Simulation summary

| Compound | Space group | Case | Theory | Remark | Result | measured |
|---|---|---|---|---|---|---|
| MgAl2Se4 | R-3m | Se on Al's site | r2SCAN+rVV10 with HSE06 band edges | further charges may be stable | acceptor ionization energy (0/−) 0.75 eV; (0/−) defect level below the bottom of the conduction band 1.33 eV; (−/3−) defect level above the top of the valence band 1.72 eV; (−/3−) defect level below the bottom of the conduction band 0.36 eV | - |
| scandium trialuminide | P63/mmc, #194 | - | r2SCAN | - | ρλ figure of merit along the worst transport axis 13.1 ×10⁻¹⁶ Ω m² | - |
| Mn3Ir4Ga | Pmmm, #47 | - | r2SCAN | - | density of states at the Fermi energy 0.47 per eV per atom | - |
| Ba12Ag6In | Im-3, #204 | - | r2SCAN | - | E_form -0.22 eV atom⁻¹ | - |
| AgInSn3 | C2/m | - | r2SCAN | - | lattice constant a 10.28 Å; unit-cell parameter b 8.758 Å; unit cell dimension c 6.387 Å; ρ 7.314 g cm⁻³; average nearest-neighbor distance 2.966 Å; ∠(a, c) of the conventional cell 114.0 degrees | - |
| La3Rh2NiSn3 | P-62m, #189 | - | LDA (VWN) | - | density of states within about 0.2 eV of the Fermi energy 0.604 states/eV per atom | - |
| LiCe2HO3 | Immm, #71 | - | r2SCAN+U and HSE06 | - | low-frequency dielectric constant 34.4 | - |
| GeP2S6 | R3, #146 | 600 K | r2SCAN+rVV10 | - | 50% thermal conductivity accumulation frequency at 100 nm grain size 60 cm^-1; 90% thermal conductivity accumulation frequency at 100 nm grain size 97 cm^-1 | - |
| Ba2CaWO6 | I4/m | Ba vacancy, in the growth that favours it most | r2SCAN with HSE06 band edges | further charges may be stable | formation energy for EF in the middle of the band gap 1.11 eV | - |
| Ti2AlC(0001) covered by Ag3Sn(100) | - | - | r2SCAN+rVV10 | - | work per unit area to separate the interface into two free surfaces 3.62 J/m2; shortest film–substrate distance 2.90 Å; contact potential difference Φ(film) − Φ(substrate) -0.281 eV | - |
| KCd4V3O12 | Cc, #9 | - | r2SCAN | - | energy above hull (E_hull) 0.0 meV per atom; cohesive energy 4.77 eV atom⁻¹; ρ 4.94 g cm⁻³ | density 4.95 g/cm³ (distorted scheelite type, single crystal) |
| BiCrTaO6 | Cmm2 | - | r2SCAN+U shifted to the HSE06 gap | - | n∞ 2.48; electronic dielectric constant 6.13; n at 589 nm 2.30; optical birefringence (λ → ∞) 0.242; optical anisotropy Δn (589 nm) 0.147; direct absorption edge (α = 1 μm⁻¹) 1.50 eV | - |
| NaYPu2S4 | P2/m, #10 | - | r2SCAN | - | calculated band gap 0.00 eV | - |
| Sc5BiSe4 | Immm, #71 | under biaxial strain of +0.5% in the (001) plane | r2SCAN | - | largest Bi–ligand distance in the first coordination shell 2.941 Å; lattice strain perpendicular to the (001) planes -0.399 % | - |
| AgAlSiSe4 | I-4, #82 | vacant Al site | r2SCAN+rVV10 with HSE06 band edges | further charges may be stable | ZPL (e⁻ capture at q = -2) 1.19 eV; structural relaxation energy after a defect of charge -2 captures an electron 0.55 eV; mean phonon energy Eph for capture of an electron by the -2 charge state 30 meV; classical barrier for electron capture by multiphonon emission at a center of charge -2 0.18 eV; emission maximum assuming radiative electron capture by a center of charge -2 0.64 eV; emission FWHM at 300 K for electron capture in charge state -2 0.42 eV | - |
| α-quartz silicon dioxide | - | Cr interstitial migration, neutral, unpaired electrons: 4 | HSE06 | - | migration barrier Em in the [0 0 1] direction 1.00 eV | - |
| K3Ba3Fe8Co4As12 | Cmmm, #65 | - | r2SCAN | - | maximum on-site magnetic moment 2.83 μB; magnetization 0.00 T; spin polarization ratio at the Fermi energy (absolute value) 0.00 % | - |
| Y6ReO12 | R-3, #148 | - | r2SCAN | - | Re local moment 0.46 μB | - |
| LaNiAs2 | P4/nmm, #129 | - | PET-MAD-S 1.6 (machine-learned potential) | - | V/N 20.3 Å^3/atom | - |
| GeSeS | Pmm2, #25 | positive charge carriers (holes) | HSE06 + spin-orbit coupling | - | thermopower S with 1e+18 carriers/cm³ at 900 K 464 uV/K; thermopower S with 1e+19 carriers/cm³ at 900 K 490 uV/K; thermopower S with 1e+20 carriers/cm³ at 900 K 296 uV/K; thermopower S with 1e+21 carriers/cm³ at 900 K 109 uV/K | - |
| LaPd2SnSb | P4/nmm | - | r2SCAN | - | Sb 5p PDOS at EF (states/eV/Sb atom) 0.38 | - |
| MgCdTe2 | Cm, #8 | - | r2SCAN+rVV10 | - | phonon free energy at 50 K 22 meV per atom; phonon free energy at 100 K 15 meV per atom; phonon free energy at 200 K -13 meV per atom; phonon free energy at 298 K -52 meV per atom; phonon free energy at 600 K -216 meV per atom; phonon free energy at 1000 K -493 meV per atom | - |
| KCuPu2Cl8 | P-1, #2 | - | HSE06 | - | calculated band gap 2.76 eV | - |
| Cs3SbS3 | R3m, #160 | - | r2SCAN | - | ρ 3.836 g cm⁻³; average nearest-neighbor distance 2.865 Å; lattice constant a 11.38 Å; unit cell dimension c 7.139 Å; ⟨d⟩ from the Sb site to its 3 NNs 2.425 Å | - |
| CaYNi2P2 | P-3m1 | - | r2SCAN | - | closest Ni–P contact distance 2.23 Å; closest Y–Ni contact distance 2.94 Å; closest Ca–P contact distance 3.04 Å | - |
| C13H11FeNO | P-1, #2 | - | r2SCAN+rVV10 | - | n(C 2p) per atom summed over filled states 2.8; centroid of the occupied C 2p PDOS (E_VBM = 0) -5.23 eV; n(O 2p) per atom summed over filled states 4.6; centroid of the occupied O 2p PDOS (E_VBM = 0) -3.80 eV | - |
| A15 Nb3Ge | Pm-3n | -1.5% uniaxial strain along [001] | PBEsol | - | V/N 16.5 Å^3/atom | unstrained Nb3Ge (Pm-3n): volume 17.25 Å³/atom (diffraction) |
| Y2MnIr3 | R-3m, #166 | - | r2SCAN | - | elastic constant C11 294 GPa; elastic constant C12 110 GPa; elastic constant C13 109 GPa; elastic constant C33 290 GPa; elastic constant C44 54.4 GPa; elastic constant C14 10.6 GPa | - |
| Fe2TcGa | I4/mmm, #139 | - | r2SCAN | - | E_form 0.01 eV atom⁻¹ | - |
| CaPd2Ag4 | I4/mmm, #139 | - | r2SCAN | - | Ca 3d PDOS at EF (states/eV/Ca atom) 0.32; Pd 4d PDOS at EF (states/eV/Pd atom) 0.28; Ag 4d PDOS at EF (states/eV/Ag atom) 0.040 | - |
| TeOBr4 | I4/m, #87 | - | r2SCAN+rVV10 | doubtful | me* 0.45 m_0 | - |
| AgAl | P-6m2, #187 | - | r2SCAN+rVV10 | - | E_form -0.02 eV atom⁻¹ | - |